{"compound": "BaRuPoO6", "space_group": "P312, trigonal", "method": "DFT (r2SCAN)", "CBM effective mass [m0]": 5.20}
{"compound": "Ti3Ta2Co2", "space_group": "C2/m", "method": "DFT (r2SCAN)", "volume per atom [Å3/atom]": 15.3}
{"compound": "Li3WRh4", "space_group": "I4/mmm", "method": "DFT (r2SCAN)", "interband contribution to ε_2 at 0.5 eV": 55, "interband contribution to ε_2 at 0.75 eV": 78, "interband contribution to ε_2 at 1 eV": 49, "interband contribution to ε_2 at 1.25 eV": 38, "interband contribution to ε_2 at 1.5 eV": 34, "interband contribution to ε_2 at 2 eV": 31}
{"compound": "zircon-type terbium orthovanadate", "method": "HSEsol", "polycrystalline shear modulus G [GPa]": 54.9, "isotropic Young's modulus [GPa]": 147, "Poisson's ratio (polycrystalline average)": 0.336, "elastic stiffness constant C11 [GPa]": 270, "elastic stiffness constant C12 [GPa]": 50.5, "elastic stiffness constant C13 [GPa]": 93.1, "experiment": "C11 = 240 GPa, C12 = 55 GPa"}
{"compound": "Pd6AgAs", "space_group": "C2/m, monoclinic", "method": "DFT (r2SCAN)", "spectral reflectance R(λ) at 450 nm [%]": 53, "spectral reflectance R(λ) at 550 nm [%]": 58, "spectral reflectance R(λ) at 633 nm [%]": 62, "spectral reflectance R(λ) at 650 nm [%]": 63}
{"compound": "NbW4", "space_group": "I4/m, tetragonal", "method": "hybrid DFT (HSE06)", "min. optical phonon freq. at Γ (imag. as negative) [cm^-1]": 147.5}
{"compound": "Y2MgInC", "space_group": "P4/mmm, tetragonal", "method": "DFT (r2SCAN)", "mean Y Bader volume [Å3]": 16.9, "mean Mg Bader volume [Å3]": 7.1, "mean In Bader volume [Å3]": 44.6, "mean C Bader volume [Å3]": 23.1}
{"compound": "Cu2Ga2SeS3", "space_group": "C2", "method": "DFT (r2SCAN)", "static relative permittivity": 10.3}
{"compound": "Al2TeS2", "space_group": "I41md, tetragonal", "method": "hybrid DFT (HSE06)", "calculated bandgap [eV]": 3.52}
{"compound": "Mg4Sn5", "space_group": "I4/mmm", "method": "DFT (r2SCAN)", "real part of the dielectric function at 633 nm": -35, "Im(ε) at 633 nm": 19}
{"compound": "SrRh2Zn2B", "space_group": "P4/mmm, tetragonal", "method": "DFT (r2SCAN)", "λ_dip (reflectance) [nm]": 560, "dip reflectivity R_dip [%]": 40}
{"compound": "Ca2ZrO4(111) surface", "space_group": "Pbam, orthorhombic", "system": "terminated by 2 O over CaO, from the bulk band edges", "method": "DFT (r2SCAN)", "E_vac − E_CBM [eV]": 0.93}
{"compound": "double perovskite Ba2YIrO6", "method": "DFT (r2SCAN)", "real part of the dielectric function at 633 nm": 5.3, "Im(ε) at 633 nm": 0.38}
{"compound": "K2TbTmS4", "space_group": "P2/m", "method": "r²SCAN+rVV10", "electron effective mass along [010] [m0]": 0.50, "electron m* at 3° relative to the a axis [m0]": 0.52, "m_e* (3° from c*) [m0]": 0.74}
{"compound": "Ti4Ni2Al5", "space_group": "P2/m, monoclinic", "method": "DFT (r2SCAN)", "number of electrons in occupied 3d states per Ti atom": 3.0, "Ti 3d-band center vs. E_F (occupied states) [eV]": -1.95, "number of electrons in occupied 3d states per Ni atom": 8.8, "Ni 3d-band center vs. E_F (occupied states) [eV]": -2.78, "number of electrons in occupied 3p states per Al atom": 2.4, "Al 3p-band center vs. E_F (occupied states) [eV]": -3.14}
{"compound": "BaSe2S", "space_group": "P-421m, tetragonal", "method": "MACE-MPA-0 (machine-learned potential)", "remark": "without LO-TO splitting", "ω_max(Γ) [cm^-1]": 321}